Crystal; Symmetry; Case; Functional; Result; expt.
cubic UAs; Pm-3m; -; r2SCAN meta-GGA; formation energy -0.96 eV per atom; UAs (Fm-3m): formation enthalpy -234.3 kJ/mol (298.15 K, National Bureau of Standards selected thermochemical value)
monoclinic Ag2CdSiSeS3; Cm; -; HSE06 hybrid DFT; volume 23.3 Å³ per atom; -
orthorhombic Ti2Pd3; Cmcm; -; r2SCAN meta-GGA; "mean phonon frequency (Ti) 203 cm-1; mean phonon frequency (Pd) 122 cm-1"; -
BaZrxTi1−xO3 (x = 0.476); Pm-3m; chemically disordered alloy; HSE06 hybrid DFT; "calculated band gap with spin-orbit coupling 4.01 eV; calculated least direct gap 4.27 eV; calculated gap bowing -0.42 eV"; -
(10-10) hexagonal La3MnFeS7 surface; P6_3; S-terminated, with S and La beneath, from the bulk band edges; HSE06 hybrid DFT; surface ionization energy 6.24 eV; -
orthorhombic CsNa2LiF4; Cmcm; -; r2SCAN shifted to the HSE06 gap; "refractive index at long wavelengths 1.43; electronic permittivity 2.05; refractive index at 589 nm 1.44; birefringence at long wavelengths 0.012; birefringence at 589 nm 0.012; Abbe number 86"; -
YBO3(100) covered by CaTe(100); -; -; r2SCAN+rVV10; "work of separation 0.823 J/m²; shortest distance across 2.43 Å; interface dipole 1.59 eV"; -
trigonal Fe5Ge; P-3m1; under biaxial strain of +1% in the (11-20) plane; mBEEF; "density of states within about 0.2 eV of the Fermi level 0.687 states/eV per atom; spin polarisation near the Fermi level -40.04 %; largest spin moment on one atom 2.563 μB"; -
trigonal ScHf3C2Se2; P3m1; -; r2SCAN meta-GGA; "plasma frequency 3.16 eV; rms Fermi velocity 4.34 ×10⁵ m/s; resistivity times mean free path 22.1 ×10⁻¹⁶ Ω m²; lowest plasma frequency 1.94 eV; highest plasma frequency 3.62 eV; resistivity times mean free path along best axis 17.4 ×10⁻¹⁶ Ω m²"; -
monoclinic AgMnP2Se6; C2; -; r2SCAN+rVV10; "plasma frequency 1.23 eV; rms Fermi velocity 1.91 ×10⁵ m/s; resistivity times mean free path 66.9 ×10⁻¹⁶ Ω m²; lowest plasma frequency 1.14 eV; highest plasma frequency 1.35 eV; resistivity times mean free path along best axis 57.0 ×10⁻¹⁶ Ω m²"; -
(110) tetragonal MgBeSe2 surface; I-42d; Se-terminated, with MgBe beneath, from the bulk band edges; HSE06 hybrid DFT; surface ionization energy 6.52 eV; -
hexagonal TiVC2; P6_3/mmc; -; r2SCAN meta-GGA; volume 9.5 Å³ per atom; -
trigonal TaMoCu3Ni3; P3m1; (2+2) SL; MACE-MPA-0 (machine-learned potential); volume 12.7 Å³ per atom; -
tetragonal MgFePt2; P4/mmm; +1% (001) biaxial strain, out-of-plane dimension fixed; r2SCAN+SOC; magnetic moment 0.95 μB per atom; -
tetragonal Sr2PdPt4Ga3; P-4m2; -; r2SCAN meta-GGA; "quadrupole coupling size (Pd) 15.5 MHz; highest NQR line (Pd) 4.65 MHz"; -
cubic Zn2Sn3O8; P4_332; -; r2SCAN with the gap of HSE06, with independent particles; "highest principal long-wave refractive index 1.91; energy of the single oscillator that stands for its dispersion 9.0 eV"; -